First-principles data

With r2SCAN+rVV10 shifted to the HSE06 gap, we obtain for RaCd2Sb2 in P-3m1 a refractive index at long wavelengths of 3.60, an electronic permittivity of 13.0, a refractive index at 589 nm of 4.56, a birefringence at long wavelengths of 0.274, a birefringence at 589 nm of 0.386 and an onset of direct absorption at 1 per μm of 0.73 eV.

With r2SCAN, we obtain for tetragonal Mn3GeC in I4/mcm, No. 140 a shear modulus of 91 GPa and a Young's modulus of 225 GPa.

With r2SCAN, we obtain for monoclinic Cs2Rb2IrO4 in C2/m, No. 12 a volume of 23 Å³/atom.

Calculations on orthorhombic Pt3Ag in Cmmm, No. 65 with r2SCAN yield a formation energy of 0.0 eV/atom.

With r2SCAN, we obtain for W64Nb36 amorphous alloy (remark: a learned potential made the glass; some cells are partly ordered) a density of 14.6 g/cm³.

With HSE06 + SOC, we obtain for triclinic Y6NiBr10 in P-1, No. 2 a undoped conductivity over relaxation time (600 K) of 0.0020 ×10¹⁸ per Ω m s and a undoped conductivity over relaxation time (900 K) of 0.058 ×10¹⁸ per Ω m s.

With r2SCAN, we obtain for AgPt2Se4 in Fd-3m a formation energy of -0.3 eV/atom.

With r2SCAN + SOC, we obtain for tetragonal AgCuIn2Se4 in I-42m, No. 121 (remark: The undoped crystal's own electrons and holes change the coefficient by 10 μV/K or more up to 10¹⁹ per cm³ at 300 K, up to 10²⁰ at 600 K and up to 10²⁰ at 900 K, and the second set's often at heavier doping and lower temperature too. Those values, of which some even have their sign reversed, hang on the gap, and on giving electrons and holes the same relaxation time. r2SCAN usually makes a gap too narrow. HSE06 gives these bands a gap of 0.59 eV) a undoped Seebeck coefficient (a, 300 K) of -72 μV/K, a undoped Seebeck coefficient (a, 600 K) of -58 μV/K, a undoped Seebeck coefficient (a, 900 K) of -51 μV/K, a undoped Seebeck coefficient (c, 300 K) of -83 μV/K, a undoped Seebeck coefficient (c, 600 K) of -71 μV/K and a undoped Seebeck coefficient (c, 900 K) of -66 μV/K.

With HSE06, we obtain for a (100)-oriented surface of orthorhombic BaSrMgSbP in Cmc21, No. 36 (terminated by BaSrMgSbP over BaSrMgSbP, from the bulk band edges) a surface ionization energy of 3.5 eV.

Calculations on PdAgZn2 in P4/mmm with r2SCAN yield a field gradient Vzz (Pd) of 2.06 ×10²¹ V/m², a field gradient's asymmetry (Pd) of 0.00, a quadrupole coupling size (Pd) of 32.9 MHz, a highest NQR line (Pd) of 9.87 MHz, a field gradient Vzz (Ag) of -0.79 ×10²¹ V/m² and a field gradient's asymmetry (Ag) of 0.00.

With r2SCAN+D4, we obtain for a (010)-oriented surface of orthorhombic SbTe3 in Cmcm, No. 63 (remark: perhaps lowered by a distortion) a surface energy of 0.2 J/m2.

In the lab, Ni3Sn (Fm-3m) shows a volume of 13.37 Å³/atom (diffraction). Calculations on high-temperature cubic Ni3Sn with r2SCAN yield a volume of 13 Å³/atom.

With r2SCAN shifted to the HSE06 gap, we obtain for MgAs2O6 in P63/mcm a refractive index at long wavelengths of 1.82, an electronic permittivity of 3.30, a refractive index at 589 nm of 1.84, a birefringence at long wavelengths of 0.070, a birefringence at 589 nm of 0.073 and a Abbe number of 58.

Calculations on tetragonal V2MnRu2Ir in I4/mmm, No. 139 with HSE06 (remark: not the ground state) yield a formation energy of -0.5 eV/atom.

Calculations on CaLa4Si3O13 in P63 with r2SCAN yield a highest polar longitudinal frequency of 1002 cm-1.

With SG4, we obtain for monoclinic AlSeF in C2/m, No. 12 a calculated band gap of 3.3 eV.